First-principles data

Within optPBE-vdW, AlIn3NP3 in Cm (+3.6% shear strain between [100] and [010]) (remark: without LO-TO splitting) is found to have a highest zone-center phonon of 633 cm⁻¹. CoTaTi$_{2}$ in Ama2 was studied in SevenNet-0 (machine-learned potential) (remark: without LO-TO splitting), where its highest zone-center phonon equals 236 cm⁻¹. Within r2SCAN+rVV10, K$_{2}$P$_{3}$ in Fmmm (remark: without LO-TO splitting) is found to have a highest zone-center phonon of 519 cm⁻¹. Within HSE, SiGe in Amm2 (+3% shear strain between [100] and [001]) (remark: without LO-TO splitting) is found to have a highest zone-center phonon of 490 cm⁻¹. When Si0.5Ge0.5 (diamond-type random alloy, Fd-3m) is measured, the highest zone-centre phonon is 490 cm⁻¹ (film, 300 K, Raman scattering). Pd$_{2}$ScYMg in I$\bar{4}$m2 was studied in SevenNet-0 (machine-learned potential) (remark: without LO-TO splitting), where its highest zone-center phonon equals 271 cm⁻¹. In$_{3}$Se$_{4}$ in R$\bar{3}$m was studied in rVV10 (remark: without LO-TO splitting), where its highest zone-center phonon equals 181 cm⁻¹. SrAu$_{2}$S$_{4}$O$_{16}$ in Fddd was studied in r²SCAN (remark: without LO-TO splitting), where its highest zone-center phonon equals 1376 cm⁻¹. HgCd$_{3}$S$_{2}$Se$_{2}$ in R3m (+3.38% [0001]/[11$\bar{2}$0] shear strain) was studied in r²SCAN (remark: without LO-TO splitting), where its highest zone-center phonon equals 280 cm⁻¹. Within MACE-MPA-0 (machine-learned potential), K2AcLuSe4 in P2/m (remark: without LO-TO splitting) is found to have a highest zone-center phonon of 156 cm⁻¹. GaLiS$_{2}$ in I$\bar{4}$2d (constrained to the LiAlS$_{2}$ lattice) was studied in GGA-PBEsol (remark: without LO-TO splitting), where its highest zone-center phonon equals 384 cm⁻¹. Within HSE, Hf$_{2}$GeN in P6$_{3}$/mmc (remark: without LO-TO splitting) is found to have a highest zone-center phonon of 543 cm⁻¹. Zn3SeTe2 in Imm2 was studied in r²SCAN (remark: without LO-TO splitting), where its highest zone-center phonon equals 210 cm⁻¹. Al$_{2}$GaN$_{3}$ in Imm2 was studied in r²SCAN (remark: without LO-TO splitting), where its highest zone-center phonon equals 734 cm⁻¹. GaBiO$_{2}$S in P4mm was studied in SevenNet-l3i5+D3(BJ) (machine-learned potential) (remark: without LO-TO splitting), where its highest zone-center phonon equals 500 cm⁻¹. Pt$_{2}$Ru in Immm was studied in r²SCAN (remark: without LO-TO splitting), where its highest zone-center phonon equals 173 cm⁻¹. Within r²SCAN, SnPb$_{3}$O in Pm$\bar{3}$m (remark: without LO-TO splitting) is found to have a highest zone-center phonon of 70 cm⁻¹.